formula & method & volume of the conventional unit cell [Å³] \\
\hline
NaMn2O4 (Pnma, Z = 4, single crystal, single-crystal X-ray diffraction) & experiment & 281.5 \\
LaTeCl (Pnma, 12 atoms per cell, X-ray diffraction) & experiment & 337.1 \\